At the HSE06 level, the random-alloy phase of ZnTeS (51.1% S) (No. 216) shows a computed band gap with spin-orbit coupling of 2.07 eV, a computed gap bowing of 2.55 eV and a bowing with spin-orbit coupling of 2.70 eV.
According to RS-DDH, Ba2LaAgF8 (No. 139) has a computed smallest direct gap of 7.897 eV.
At the PBEsol+SOC level, UCu2Si2 (No. 129) shows a magnetic moment of 0.36 μB per atom. In experiments on UCu2Si2 (I4/mmm), the saturation moment per atom is 0.31 μB (single crystal, 4.2 K, magnetisation).
At the HSE06 level, K2CaCoF6 (No. 10) shows a computed least direct gap of 5.18 eV.
At the HSE06 level, AgCu3F6 (C2/m) shows a computed band gap of 0.00 eV.
At the r²SCAN level, Sc3Pt4Zn (No. 123) shows a volume of 16.8 Å³ per atom.
According to r²SCAN+rVV10, monolayer antimonene supported on Rh(111) (remark: the sheet didn't stay whole) has a unrelaxed work of separation of 2.04 J/m², a spacing of 2.31 Å, a work function of the contact of 5.26 eV and a change of vacuum level on adding the sheet of -0.762 eV.
According to HSE06 + SOC, holes in scheelite-type BaWO4 (I41/a) has a highest power factor over relaxation time (300 K) of 16 ×10¹⁰ W/(m K² s), a highest power factor over relaxation time (600 K) of 21 ×10¹⁰ W/(m K² s) and a highest power factor over relaxation time (900 K) of 21 ×10¹⁰ W/(m K² s).
According to r²SCAN, CaLaAuSi3 (No. 69) has a mean interband ε2 from 800 to 2500 nm of 15.
According to HSE06, Cd2Zn2Se3Te (No. 6) has a formation energy of -0.75 eV per atom.
According to r²SCAN+rVV10, Cs3Al2P3 (No. 11) has an electron mass (normal to the ab plane) of 0.41 m_e, an electron mass (along b) of 0.51 m_e and an electron mass (along a) of 0.66 m_e.
According to r²SCAN, the (010) surface plane of lithium dihydrogen arsenate (No. 33) (Li-terminated, with 2 O beneath, from the bulk band edges) has a surface electron affinity of 2.97 eV.